DFT results

MoPtSe₂Te₂ (Pm) | r2SCAN+rVV10 | length of lattice vector a 5.846 Å | b-axis lattice constant 3.640 Å | lattice constant c 6.784 Å | density 8.115 g/cm3 | nearest-neighbor distance averaged over all atoms 2.563 Å | cell angle beta (conventional cell) 93.29 °
TiPbO₃ (P4mm) | GGA-PBEsol | length of lattice vector a 3.872 Å | lattice constant c 4.178 Å | density 8.035 g/cm3 | nearest-neighbor distance averaged over all atoms 1.998 Å | distance from lead to the closest atom in its first coordination shell 2.516 Å | longest Pb bond length in the first coordination shell 2.777 Å [measured: a = 3.895, c = 4.171 Å (90 K, diffraction), density 7.78 g/cm³ (ceramic)]
AgBaLiS₂ (I4̄m2) | r2SCAN+rVV10 | density 4.93 g/cm3 | energy of cohesion 4.08 eV atom⁻¹
InCs₆As₃ (P2₁/m) | r2SCAN+rVV10 | E_f -0.6 eV atom⁻¹
c-BN, -1.5% isotropic strain within the (001) plane | PBE+D3(BJ) | lowest ω_opt(Γ) (< 0 if imaginary) 1069 cm⁻¹
HgS (P6₃mc) | GGA-PBE | mean atomic volume 27 Å^3/atom [measured: HgS (F-43m): volume 25.05 Å³/atom (diffraction)]
LiLa(CO3)2 (C2/c) | HSE | calculated direct band gap 6.99 eV
InAgLi₂ (F4̄3m) | GGA-PBEsol | electronic density of states near the Fermi level (within about 0.2 eV) 0.319 states/eV per atom | average Fermi velocity 10.38 10⁵ m/s | Hill-averaged shear modulus GH 21.44 GPa | Young's modulus E in the Hill approximation 56.46 GPa | stiffness matrix element C11 61.55 GPa | stiffness matrix element C12 46.14 GPa
PbPt₂Y₂Gd₃ (I4̄2m) | r²SCAN (remark: the magnetic order is undecided) | largest local moment 7.23 μ_B | Js 1.30 T | abs((N_↑ − N_↓)/(N_↑ + N_↓)) at EF 1 % | energy by which FM order is favored over the best competing order 3 meV per magnetic atom
K₂S₂ (P6̄2m) | r2SCAN+rVV10 | net magnetization 0.0 Bohr magnetons per atom
Ba7Sr (Fm-3m) | r²SCAN | electronic density of states near the Fermi level (within about 0.4 eV) 1.624 states/eV per atom | ΔH_mix from the Fm3̄m end members Sr and Ba 2.549 meV atom⁻¹
Li-doped (10^17.3 cm⁻³) CuI alloyed with 20% CuBr and grown at 350 °C with an anion share of 0.8 | VASP (PBEsol with hybrid band edges) | base-10 logarithm of the hole concentration per cm³ 18.92 | decimal logarithm of the compensation charge density in cm⁻³ 18.42
zincblende AlP, -1.5% isotropic strain within the (001) plane | GGA-PBEsol | mean atomic volume 20 Å^3/atom
Zr₄Y₂O₁₁ (Cm) | GGA-PBE | mean atomic volume 12 Å^3/atom
graphite (C) (P63/mmc), +1% biaxial strain in the (0001) plane, other dimensions held | r2SCAN+rVV10 | strain energy Es 6.669 meV atom⁻¹ | mean biaxial stress (tension positive) 12.35 GPa
Zr₃Ba₃O₆N₂ (C2/m) | r²SCAN | density 6.14 g/cm3 | energy relative to the most stable decomposition products 19 meV atom⁻¹ | energy of cohesion 6.55 eV atom⁻¹
Co3RhP8 (P1) | r²SCAN | mean atomic volume 14 Å^3/atom
Co₃Mn₂Sb₂ (R3m) | GGA-PBE | calculated energy gap 0.0 eV
PbSO₄ (I4₁/a) | r²SCAN | density 6.34 g/cm3 | energy relative to the most stable decomposition products 32 meV atom⁻¹ | energy of cohesion 4.41 eV atom⁻¹ [measured: PbSO4 (Pnma): cohesive energy 2390.4 kJ/mol (298.15 K, atomisation enthalpy at 298 K); PbSO4 (orthorhombic, Pnma): density 6.29 g/cm³ (298 K)]
YKO₂ (R3̄m) | GGA-PBEsol (remark: without LO-TO splitting) | highest-frequency Γ mode without LO–TO splitting 470 cm⁻¹
MnPbCs₄Te₄ (I4̄) | GGA-PBE | net magnetization 0.0 Bohr magnetons per atom
AuKSe (Cmcm) | HSE | calculated direct band gap 3.08 eV
CuAgBr₂ (P4̄m2) | r2SCAN+rVV10 | E_f -0.3 eV atom⁻¹
Ag₄AsF (R3̄m), under 10 GPa | PBE+D3(BJ) | mean atomic volume 16 Å^3/atom
MgAs (Fm3̄m) | r²SCAN | density 3.99 g/cm3 | energy of cohesion 2.64 eV atom⁻¹ | N(EF) 0.689 per eV per atom
Al₃PAs₂ (P3m1), +1% isotropic strain within the (101̄0) plane | GFN1-xTB (tight binding) | strain energy Es 1.622 meV atom⁻¹ | mean biaxial stress (tension positive) 1.194 GPa
AuLiI₂ (P4₂22) | r2SCAN+rVV10 | mean atomic volume 33 Å^3/atom
Nb₄CN₃ (P4/mmm) | GGA-PBEsol | lowest ω_opt(Γ) (< 0 if imaginary) -61.33 cm⁻¹
ZnAuCuPd (P4/nmm) | r²SCAN | density 12.56 g/cm3 | energy relative to the most stable decomposition products 31 meV atom⁻¹ | energy of cohesion 3.50 eV atom⁻¹ | N(EF) 0.26 per eV per atom
ThYSe₄ (P4mm) | optB86b-vdW | density 7.34 g/cm3 | N(EF) 0.348 per eV per atom
VHgO₃ (P2₁/c) | r2SCAN+rVV10 | mean atomic volume 14 Å^3/atom
Co₃GdSi₂ (P6/mmm) | r²SCAN | bulk modulus 179 GPa